[DFT-r2SCAN] Ca₂Ir₂GaGe₃ (Cm): maximum ρλ over the transport axes = 25.2 ×10⁻¹⁶ Ω m²
[PET-MAD-S 1.6 (machine-learned potential)] La₄PtSeS₂ (Imma), 46% unlike-species pairs, Imma ordering: energy per atom referenced to the P2/m atomic arrangement = 0.429 meV atom⁻¹
[DFT-PBEsol] Sc₂MoGa₅(100) surface (I4mm), film thickness 15.3 Å: DOS near E_F (about ±0.2 eV) = 0.530 states/eV per atom
[r²SCAN with HSE06 band edges] low-temperature monoclinic BiPO₄, substitutional Mg impurity at the Bi site (remark: further charges may be stable): ZPL position for electron capture by a center of charge 0 = 4.31 eV, structural relaxation energy after a defect of charge 0 captures an electron = 1.43 eV, mean energy of the phonons coupled to electron capture by a center of charge 0 = 68 meV, classical electron capture barrier ΔE_b (initial charge 0) = 1.46 eV, peak emission energy E_em for electron capture at charge 0 (if radiative) = 2.88 eV, spectral width of the emission at T = 300 K (e⁻ capture, initial q = 0) = 0.79 eV
[DFT-r2SCAN] BaLa₂Pt₉ (R3̄m): real part of the relative permittivity at 633 nm = -2.7, imaginary relative permittivity (2nk) at 633 nm = 25
[DFT-r2SCAN] Na₃CrH₇ (Cm): conduction-band effective mass at 18° from the a axis = 0.96 m0, electron mass 18° off the ab-plane normal = 1.1 m0
[DFT-r2SCAN] MnPt₂Zn (I4/mmm): absolute value of the spin moment μ_S at the Mn site (SOC included) = 4.01 Bohr magnetons
[DFT-r2SCAN] HfTi₄Al (Cmmm): Curie–Weiss θ = -16 K
[r²SCAN with spin–orbit coupling] MnAuZn (I4mm): magnetocrystalline anisotropy K = -4.31 MJ/m³, magnetocrystalline anisotropy energy = -1.3 meV per magnetic atom, total spin magnetisation (μ₀M_spin) = 1.08 T
[DFT-r2SCAN] Zr₃Fe₂Pd (P4/mmm): Fermi-level density of states = 0.59 per eV per atom
[r²SCAN+rVV10] I4/mcm Pt3Ge(101) on Fm-3m Xe(111): d_min (film–substrate) = 2.94 Å, interface dipole (ID) = 0.714 eV
[DFT-r2SCAN] Sc₂RuAg (P4/mmm): λ_ep = 0.25, percentage of the electron-phonon coupling constant λ from the three lowest branches = 45 %, SC transition temperature (Tc) = 0.00 K, anisotropic superconducting transition temperature = 0.00 K, electronic specific heat coefficient γ including electron-phonon enhancement = 5.8 mJ/(K² mol of formula units), N(E_F) for both spins = 0.49 per eV per atom
[DFT-r2SCAN] Hf₄C₂Bi (R3̄m): maximum ρλ over the transport axes = 27.5 ×10⁻¹⁶ Ω m²
[r²SCAN+U+rVV10] Mn₅SnO₁₂ (C2/m), at 300 kelvin: κ_lat = 41 W/m·K, monoisotopic lattice thermal conductivity = 41 W/m·K, κ_ph with boundary scattering for 100 nm grains = 26 W/m·K, lattice component of thermal diffusivity = 15 mm²/s, constant-volume heat capacity = 2.66 MJ/(m³ K), heat-capacity-weighted anharmonic linewidth (% of frequency) = 0.65
[r²SCANh] BaTiOF₄ (Cc): magnetic moment = 0.0 Bohr magnetons per atom
[DFT-PBEsol] ordered CdSe₀.₇₅Te₀.₂₅(112̄0) surface (R3m), film thickness 8.7 Å: surface formation energy = 0.3 J/m²
[DFT-HSE06] Ga₂GeS (I4̄2d): theoretical band gap = 1.6 eV
[r²SCAN+U] CrRhSbO6 (P42nm): electric field gradient V_zz at Cr = 1.36 ×10²¹ V/m², Cr-site field-gradient asymmetry parameter = 0.54, unsigned quadrupole coupling constant (QCC) of Cr = 4.93 MHz, max. NQR freq. (Cr) = 2.58 MHz, electric field gradient V_zz at Rh = -10.9 ×10²¹ V/m², Rh-site field-gradient asymmetry parameter = 0.23
[r²SCAN+rVV10] Y₈NiTe₄Se₃ (R3̄m): unscreened Drude plasma energy = 1.92 eV, lowest plasmon frequency = 15.95 eV, solar-weighted absorptance of an optically thick sample = 60 %, visible transmittance T_vis at a film thickness of 10 nm = 63 %, hyperbolic window width = 0.00 eV, average imaginary part of the interband relative permittivity (800–2500 nm) = 20
[DFT-r2SCAN] Zn₇V₃O₁₂(SO₄)(OH)₃ (P6₃mc): E_hull = 0.0 meV atom⁻¹, cohesive energy per atom = 4.54 eV/atom, density = 4.34 g cm⁻³
[r²SCAN+rVV10] ordered KI₀.₂₅Br₀.₇₅ (Cmmm): E_hull = 8 meV atom⁻¹, cohesive energy per atom = 3.10 eV/atom, density = 2.94 g cm⁻³, energy of formation including the spin-orbit interaction = -1.894 eV/atom
[DFT-r2SCAN] Y4Ir2Cu (R-3m): orbital-resolved DOS at E_F for Y 4d (eV⁻¹ per Y atom) = 0.73, orbital-resolved DOS at E_F for Ir 5d (eV⁻¹ per Ir atom) = 0.19, orbital-resolved DOS at E_F for Cu 3d (eV⁻¹ per Cu atom) = 0.12
[DFT-r2SCAN] Ti₆InSn (P6̄m2), at the lattice parameters of Ti₆InGe: 300 K lattice-scattering resistivity in the basal plane = 125.3 μΩ-cm, ρ_ph(300 K) along c = 48.96 μΩ-cm, EPC constant λ = 0.470, average distance an electron travels between collisions at 300 K = 2.951 nm
[DFT-r2SCAN] Sc₄Cu₃Ag (P4/mmm): shortest Sc–Cu distance = 2.80 Å, shortest Sc–Ag distance = 2.95 Å
[DFT-HSE06] PdInPb (Ima2): E_form = -0.4 eV/atom
[DFT-r2SCAN] U₄Os₇Be₆ (Im3̄m): density = 15.62 g cm⁻³, signed distance to the hull of all other phases (positive above) = 119 meV atom⁻¹, cohesive energy per atom = 6.13 eV/atom, DOS at E_F = 0.81 per eV per atom
[r²SCAN+rVV10] AgAlTe2 (I-42d): E_hull = 0.0 meV atom⁻¹, cohesive energy per atom = 3.38 eV/atom, density = 5.36 g cm⁻³, energy of formation including the spin-orbit interaction = -0.388 eV/atom
[DFT-r2SCAN] LaMg₂Si₂ (P4/mmm): magnetic moment = 0.0 Bohr magnetons per atom
[DFT-r2SCAN] Tb₃CuSnS₇ (P6₃) (remark: 4f levels left out): theoretical minimum direct band gap = 1.86 eV, theoretical fundamental gap including spin–orbit effects = 1.85 eV, theoretical lowest direct energy gap with spin–orbit effects = 1.85 eV
[vdW-DF3-opt1] C4H12F4O2S2Sn2 (P-1): atomic volume = 11 Å^3/atom; vs experiment: volume = 11.90 Å³/atom (100 K, diffraction)
[DFT-r2SCAN] LaAl(001) surface (Cmcm), terminated by La₂Al over Al and, on the other side, terminated by Al over La₂Al: mean surface energy γ = 1.04 J/m², mean tensile surface stress averaged over in-plane directions = 0.6 N/m
[DFT-r2SCAN] Ti₁₁Rh₄Pd₉ (Cmmm): E_form = -0.6 eV/atom